Within r²SCAN, of the electrons alone, at long wavelengths, PbCN2 (lead cyanamide) (space group Pnma) is found to have a birefringence of 0.662 and a refractive index of 2.399.
La2IrI2 (space group P-3m1) was studied in vdW-DF-cx, where its density equals 7.11 g/cm³ and its states at Fermi level equals 0.633 per eV per atom.
TlVMo3S8 (space group R-3m) was studied in r²SCAN+rVV10, where its shear modulus equals 26 GPa and its Young's modulus equals 66 GPa.
C15 HfW2 (space group Fd-3m) (-0.5% uniaxial strain along [111]) was studied in PBEsol, where its volume equals 17.8 Å³ per atom. Experimentally, unstrained HfW2 (Fd-3m) has a volume of 18.08 Å³/atom (diffraction).
Within PET-OMAD-S (machine-learned potential), WSi3C4 (space group P3m1) is found to have a bulk modulus of 221 GPa.
Within WC, cubic aluminum phosphide ((001) biaxial strain, ε = -1%) is found to have a computed band gap of 1.37 eV. When unstrained AlP (zincblende, F-43m) is measured, the band gap is 2.45 eV (298 K, indirect).
In2Mo3O12 (indium molybdate) (space group C2) was studied in PBE, where its volume equals 22.3 Å³ per atom.
Within HSE06, Na2S (sodium sulfide) (space group R3m) is found to have a computed band gap of 3.31 eV.